Calculated properties

* D022 VAl3: rVV10 formation energy per atom -0.29 eV/atom [experiment: formation enthalpy = -111 kJ/mol (at 298 K, by calorimetry)]
* K2Eu2BiSb (P4mm): r2SCAN+rVV10 spacing between the uppermost valence band and the next one of like spin 0.00 eV, absolute energy difference between the majority- and minority-spin VBMs 0.92 eV
* rhombohedral LiPd2S3 (lithium palladium sulfide) (R-3m): r2SCAN with spin–orbit coupling r2SCAN+SOC band gap 0.64 eV
* monoclinic Au3InGaSb (gold indium gallium antimonide) (P21/m): DFT (r2SCAN) 450 nm reflectance 74 %, 550 nm reflectance 77 %, 633 nm reflectance 78 %, 650 nm reflectance 78 %
* monoclinic Al1 H1 O4 Si1 (P21/c), (10-1) facet: r2SCAN+rVV10 surface ionization potential (IP) 7.66 eV
* MgAlF5 (C2/c): r2SCAN with spin–orbit coupling hole-band spin splitting 0.00 meV, coefficient α of the SOC-induced valence-band spin splitting 0.00 eV Å, magnitude of the conduction-band spin splitting 0.00 meV, CB spin-splitting coefficient α 0.00 eV Å
* monoclinic RbAgHfTe3 (rubidium silver hafnium telluride) (P21/m): r2SCAN and r2SCAN+rVV10 maximum polar LO phonon wavenumber 184 cm^-1
* Hg4Zn3Te7 (Cm), Al substituting for Hg (site 4 of 4), 1 in 12: r2SCAN+D3(BJ) computed ε(lowest unoccupied) − ε(highest occupied) 0.000 eV
* Mn5Si3 (I4/mcm): DFT (r2SCAN) electronic density of states at the Fermi level N(E_F) 0.47 per eV per atom
* SrRh2O4 (Pnma): DFT (r2SCAN) DOS effective mass m_d* of the conduction band 1.1 mₑ, effective density of states in the conduction band at 300 K 2.9e+19 per cm³, E_CB2 − E_CB1 0.39 eV, effective mass of a hole (m*_h) 5.8 mₑ, hole density-of-states effective mass 8.7 mₑ, effective density of states in the valence band at 300 K 6.4e+20 per cm³
* rhombohedral Ag7 Hg1 Nb7 O24 Zr1 (R3), gap: HSE06, wavelength: 589, thickness: 500: r2SCAN with independent particles and HSE06's gap, where absorption reaches 1 per μm (remark: by direct transitions alone, 0.24 eV above the indirect gap) optical absorption edge taken at α = 1 μm⁻¹ 3.62 eV
* Ba3Sb2O8 (R-3m), (01-15) surface: DFT (r2SCAN) surface energy 0.61 J/m2
* monoclinic Hf3N4 (hafnium nitride) (C2/m), conduction electrons: HSE06 with spin–orbit coupling thermoelectric power (TEP) at 300 K with doping of 1e+18 per cubic centimetre -501 μV K⁻¹, thermoelectric power (TEP) at 300 K with doping of 1e+19 per cubic centimetre -305 μV K⁻¹, thermoelectric power (TEP) at 300 K with doping of 1e+20 per cubic centimetre -126 μV K⁻¹, thermoelectric power (TEP) at 300 K with doping of 1e+21 per cubic centimetre -26 μV K⁻¹
* Pb3SnTe4 (R-3m): hybrid DFT (HSE06) V/N 34.0 Å³ per atom
* monoclinic Cu2 Ge3 O8 (C2/m), at 600 K: DFT (r2SCAN) median mean free path of heat-carrying phonons 24 nm, median v_g of heat-carrying phonons 3.7 km s⁻¹, median τ of heat-carrying phonons 6.0 ps
* monoclinic Y2NiPd7P4 (yttrium nickel palladium phosphide) (C2), middle pair: MACE-MPA-0 (machine-learned potential) pairwise interaction energy ΔE_int (positive = repulsive) 0.110 eV